Computed values

## Ca5 In6 Mg1 (Immm)
r²SCAN results
In 5s electron count per atom (filled states): 1.5
centroid of the occupied In 5s PDOS (EF = 0): -5.32 eV
In 5p electron count per atom (filled states): 2.7
centroid of the occupied In 5p PDOS (EF = 0): -1.86 eV

## B2 O6 Sr3 (R-3c)
an estimate of Ce³⁺'s light (r²SCAN+U ΔSCF and a learned potential's force constants, scaled to measurement) results
estimated photon energy of 5d → 4f emission from trivalent cerium: 3.09 eV

## Heusler Ru2VGa
r²SCAN results
average net Bader charge per Ru atom: -0.80 e
average net Bader charge per V atom: 1.22 e
average net Bader charge per Ga atom: 0.38 e

## Hf1 S3 (P2_1/m)
r²SCAN+rVV10 results
E_coh (SOC): 5.27 eV atom⁻¹

## Bi8 Se9 (R-3m)
HSE06+SOC results
undoped electrical conductivity over relaxation time along the a axis at room temperature: 15 ×10¹⁸ per Ω m s
undoped electrical conductivity over relaxation time along the a axis at 600 K: 20 ×10¹⁸ per Ω m s
undoped electrical conductivity over relaxation time along the a axis at 900 K: 24 ×10¹⁸ per Ω m s

## Am2 Cl8 Fr5 I1 S4 (Immm)
r²SCAN+rVV10 results
volume: 35.1 Å³ per atom

## C5H10N2O (Cc)
HSE results
calculated bandgap: 5.53 eV

## Ga1 In5 Rh6 (Cmmm)
r²SCAN results
EFG tensor eigenvalue Vzz for Ga: -0.96 ×10²¹ V/m²
asymmetry parameter of the electric field gradient at Ga: 0.51
unsigned quadrupole coupling constant (QCC) of Ga: 3.98 MHz
highest NQR transition frequency for Ga: 2.07 MHz

## crystalline W3TaN4/amorphous HfSiO4 stack, with 2 interfacial O atoms per nm²
r²SCAN with HSE06 band edges results
remark: a learned potential made the glass; doubtful
hole Schottky barrier: 3.124 eV

## LaTeF (P63/mmc), at 300 K
r²SCAN results
a-axis lattice thermal conductivity of a single 100 nm grain: 3.3 W/m·K
grain-interior phonon thermal conductivity parallel to b at 100 nm grain size: 3.3 W/m·K
lattice thermal conductivity along the c axis within a single 100 nm grain: 4.0 W/m·K

## Pd3P2S8 (P-3m1), on the r2SCAN+rVV10 structure
G0W0 and the Bethe-Salpeter equation, for the lowest exciton, which may be dark or indirect results
remark: estimated for the indirect exciton, with the direct one at 2.33 eV
calculated optical bandgap: 2.23 eV
experiment: optical gap 2.2 eV (trigonal, approximate)

## Mn1 Ru3 (Pmmn)
r²SCAN results
volumetric mass density: 11.09 g cm⁻³
decomposition energy (negative if stable): 49 meV/atom
cohesive energy: 5.54 eV atom⁻¹
N(EF): 0.78 per eV per atom

## Sc4ZnIn3 (P4/mmm)
r²SCAN results
C11: 98.5 GPa
C12: 58.8 GPa
C13: 65.3 GPa
C33: 89.9 GPa
C44: 67.2 GPa
C66: 62.5 GPa

## sinoite (Si2N2O), nitrogen-on-oxygen antisite (NO)
HSE results
(+/0) donor level above the valence band: 0.29 eV
(+/0) donor level below the conduction band: 6.32 eV
(0/-) acceptor level above the valence band: 2.12 eV
(0/-) acceptor level below the conduction band: 4.48 eV

## As2 Ni1 Sr1 Ti1 (I-4m2)
HSE results
heat of formation: -1.00 eV atom⁻¹

## Al6 Cu2 Fe1 Ru3 (I4mm)
PET-OMat-S (machine-learned potential) results
bulk elastic modulus: 158 GPa